First-principles data

According to HSE06 hybrid DFT, the (11$\bar{2}$0) face of Ni-Cu-Al compound Ni$_{2}$CuAl$_{4}$ in R$\bar{3}$m (6.1 Å thin film) has a calculated VBM–CBM gap of 0.00 eV. At the r2SCAN meta-GGA level, Sc$_{4}$AlO$_{3}$ (scandium aluminum oxide) in P6$_{3}$/mmc shows a G-modulus of 99 GPa and an elastic modulus (E) of 240 GPa. According to r²SCAN+U, PbMo$_{3}$(BO$_{3}$)$_{4}$ in C2 has a mean atomic volume of 11.2 A^3/atom. According to r2SCAN meta-GGA, the Ba-Pd-Sn compound BaPd$_{4}$Sn$_{12}$ in Im$\bar{3}$ has a reflectance trough wavelength of 640 nm and a reflectance at the local minimum of the reflection spectrum of 64 %. According to r2SCAN meta-GGA, Li4YNp3Se8 in R-3m has an E$_{hull}$ of 11 meV per atom, an E$_{coh}$ per atom of 4.54 eV per atom, a ρ of 6.22 g/cm^3 and an E$_{form}$ (SOC) of -1.764 eV per atom. At the GGA-PBEsol level, the Fe-Co compound Fe$_{4}$Co$_{3}$ in I4/mmm (under 8 GPa) shows a mean atomic volume of 10.6 A^3/atom. At the an independent-particle absorption spectrum (r²SCAN+U+rVV10) level, Li$_{2}$MoBr$_{6}$ (lithium molybdenum bromide) in R$\bar{3}$ shows a maximum theoretical power conversion efficiency (PCE) of a solar absorber layer 30 nm thick of 3.4 %. At the r²SCAN+rVV10 level, C$_{6}$H$_{18}$CaN$_{2}$O$_{7}$ in C2/c shows a mean atomic volume of 8.3 A^3/atom. Experimentally, it has a volume of 8.73 Å³/atom (213 K, diffraction).